triclinic Cs$_2$Li$_2$TiO$_4$ (P$\bar{1}$, #2) | DFT (r2SCAN) | Fröhlich coupling constant α for electrons: 3.70 | E$_b$ (electron polaron): 144 meV | electron-polaron mass m$_{pol}$: 1.6 m₀ | Fröhlich coupling constant α for holes: 11.3 | mean LO phonon frequency ω$_{LO}$: 37 meV
monoclinic La$_8$Co$_3$Ir (Cm, #8) | DFT (r2SCAN) | plasma frequency ω$_p$: 2.14 eV | rms band velocity at the Fermi level: 2.91 ×10⁵ m/s | ρ·λ: 33.1 ×10⁻¹⁶ Ω m² | plasma frequency along the direction where it is lowest: 1.66 eV | maximum plasma energy ħω_p: 2.49 eV | ρ × λ (best axis): 25.7 ×10⁻¹⁶ Ω m²
tetragonal Mn$_2$FeNi (P4mm, #99) | DFT (r2SCAN) | enthalpy of formation: -0.09 eV atom⁻¹
tetragonal Mg$_2$IrPtCu$_4$ (I4/mmm, #139) | DFT-PBEsol | wavenumber of the lowest-lying optical phonon at the Brillouin zone centre (negative if imaginary): 65.12 cm^-1
monoclinic YBiO$_4$ (P2/c, #13), magnesium-for-yttrium substitution (Mg$_\text{Y}$), assuming phase equilibrium with the bulk decomposition products | r2SCAN with HSE06 band edges (remark: further charges may be stable) | ΔE$_f$(q = +3) with the Fermi energy at the VBM: -1.06 eV | ΔE$_f$(q = +2) with the Fermi energy at the VBM: -0.01 eV | ΔE$_f$(q = +1) with the Fermi energy at the VBM: 1.12 eV | ΔE$_f$(q = 0) with the Fermi energy at the VBM: 2.57 eV | ΔE$_f$(q = -1) with the Fermi energy at the VBM: 3.32 eV
tetragonal ordered Mg$_{0.5}$Hg$_{0.5}$S (P$\bar{4}$m2, #115) | DFT (r2SCAN) | formation energy relative to the convex hull: 37 meV per atom | E$_{coh}$: 2.94 eV atom⁻¹ | crystal density: 4.95 g/cm^3 | formation energy with SOC: -0.929 eV atom⁻¹
cubic VCrFeGe (F$\bar{4}$3m, #216) | DFT (r2SCAN) | abs. cross section per particle volume (small sphere in water, 400–700 nm): 6.0 μm²/μm³ | abs. cross section per particle volume (small sphere in water, 700–1350 nm): 2.8 μm²/μm³
titanium carbide (100)/HgCdTe$_2$(001) [zincblende (100)] | r2SCAN+rVV10 | shortest distance across the interface: 2.43 Å | interface dipole (ID): -0.18 eV
MgAl2Se2S2 (R-3m) | r2SCAN+rVV10 | root-mean-square displacement of Mg along one axis at 0 K: 0.060 Å | root-mean-square displacement of Al along one axis at 0 K: 0.052 Å | root-mean-square displacement of Se along one axis at 0 K: 0.043 Å | root-mean-square displacement of S along one axis at 0 K: 0.053 Å
tetragonal Cs$_2$ZnGeSe$_4$ (I$\bar{4}$2m, #121) | HSE06+D3 | calculated minimum direct band gap: 3.11 eV | bandgap calculated with spin–orbit coupling (SOC): 2.57 eV | crystal density: 5.11 g/cm^3 | energy relative to the most stable decomposition products: 32 meV per atom
trigonal Ti$_4$Al$_2$CN (P$\bar{3}$m1, #164) | DFT (r2SCAN) | titanium 3d density of states at the Fermi energy per eV per titanium atom: 0.87 | aluminum 3p density of states at the Fermi energy per eV per aluminum atom: 0.14 | carbon 2p density of states at the Fermi energy per eV per carbon atom: 0.031 | nitrogen 2p density of states at the Fermi energy per eV per nitrogen atom: 0.028
rhombohedral PtGaSi (R$\bar{3}$m, #166) | DFT (r2SCAN) | volume per atom: 16.6 A^3/atom
chalcopyrite CdGeP$_2$ (I$\bar{4}$2d, #122) | the relaxation of a second structure type (r2SCAN+rVV10) | calculated change in the Kohn–Sham gap on adopting the α-NaFeO$_2$ structure type: -1.31 eV | volume change on transformation to the α-NaFeO$_2$-type structure: -17.9 %
tetragonal SrNiSn$_3$ (I4mm, #107) | PBEsol with spin–orbit coupling | λ$_{ep}$: 0.31 | share of the total EPC constant due to the three lowest-frequency phonon branches: 29 % | SC transition temperature (Tc): 0.00 K | superconducting critical temperature T$_c$ (anisotropic calculation): 0.00 K | phonon-enhanced Sommerfeld coefficient: 5.6 mJ/(K² mol of formula units) | electronic density of states N(E$_F$) for both spin directions: 0.36 per eV per atom [experimental value: superconducting temperature 5 K]
monoclinic La$_2$AlCrO$_6$ (C2/m, #12) | r2SCAN+U | energy separation to the next valence band of the same spin: 0.19 eV
tetragonal PtSnO$_4$ (I4$_1$md, #109), electrons in the conduction band | r2SCAN with spin–orbit coupling (remark: The undoped crystal's own electrons and holes change the coefficient by 10 μV/K or more up to 10¹⁸ per cm³ at 900 K, and the second set's often at heavier doping and lower temperature too. Those values hang on the gap, and on giving electrons and holes the same relaxation time. r2SCAN usually makes a gap too narrow. HSE06 gives these bands a gap of 2.63 eV) | absolute Seebeck coefficient S(T = 600 K) at doping level N = 1e+18 cm⁻³: -607 μV K⁻¹ | absolute Seebeck coefficient S(T = 600 K) at doping level N = 1e+19 cm⁻³: -411 μV K⁻¹ | absolute Seebeck coefficient S(T = 600 K) at doping level N = 1e+20 cm⁻³: -230 μV K⁻¹ | absolute Seebeck coefficient S(T = 600 K) at doping level N = 1e+21 cm⁻³: -119 μV K⁻¹
Bi2Ga2Cr2O9 (Pbam) | r2SCAN+U | formation energy relative to the convex hull: 0.0 meV per atom | crystal density: 6.83 g/cm^3 | formation energy with SOC: -1.944 eV atom⁻¹
orthorhombic La$_2$ScGe$_2$ (Immm, #71) | DFT (r2SCAN) | G-modulus: 44.2 GPa | tensile modulus: 108 GPa | Poisson ratio: 0.22 | crystal density: 5.85 g/cm^3 | K: 65.0 GPa | elastic anisotropy index Aᵁ: 0.20
tetragonal La$_2$Ni$_5$C$_3$ (P4/mbm, #127) | r2SCAN with spin–orbit coupling (remark: The undoped crystal's own electrons and holes change the coefficient by 10 μV/K or more up to 10²¹ per cm³ at 300 K, up to 10²¹ at 600 K and up to 10²¹ at 900 K, and the second set's often at heavier doping and lower temperature too. Those values hang on the overlap, and on giving electrons and holes the same relaxation time. r2SCAN can close a real gap) | a-axis electrical conductivity per relaxation time σ/τ of the undoped material at 300 K: 23 ×10¹⁸ per Ω m s | a-axis electrical conductivity per relaxation time σ/τ of the undoped material at 600 K: 34 ×10¹⁸ per Ω m s | a-axis electrical conductivity per relaxation time σ/τ of the undoped material at 900 K: 47 ×10¹⁸ per Ω m s | relaxation-time-normalized electrical conductivity of the undoped crystal parallel to the c axis at 300 K: 22 ×10¹⁸ per Ω m s | relaxation-time-normalized electrical conductivity of the undoped crystal parallel to the c axis at 600 K: 32 ×10¹⁸ per Ω m s | relaxation-time-normalized electrical conductivity of the undoped crystal parallel to the c axis at 900 K: 42 ×10¹⁸ per Ω m s
orthorhombic Ra(OH)Br (Pnma, #62) | DFT (r2SCAN) | energy separation ΔE to the next valence band: 0.09 eV
monoclinic RbTlPbO$_3$ (P2$_1$/m, #11) | hybrid DFT (HSE06) | calculated minimum direct band gap: 2.30 eV | bandgap calculated with spin–orbit coupling (SOC): 2.17 eV | calculated minimum direct band gap with spin-orbit coupling: 2.28 eV
rhombohedral Tm (R$\bar{3}$m, #166) | DFT (r2SCAN) | K$_0$: 45 GPa [experimental value: Tm (P63/mmc): bulk modulus 44.5 GPa (CRC handbook value)]
SnSb (I4mm) | r2SCAN+rVV10 | hyperbolic bandwidth: 0.39 eV | average interband contribution to Im(ε) in the 800–2500 nm range: 14
trigonal YPd$_3$In$_2$ (P$\bar{3}$m1, #164) | DFT (r2SCAN) | plasma frequency ω$_p$: 5.00 eV | rms band velocity at the Fermi level: 6.46 ×10⁵ m/s | ρ·λ: 13.5 ×10⁻¹⁶ Ω m² | plasma frequency along the direction where it is lowest: 3.99 eV | maximum plasma energy ħω_p: 5.43 eV | ρ × λ (best axis): 11.6 ×10⁻¹⁶ Ω m²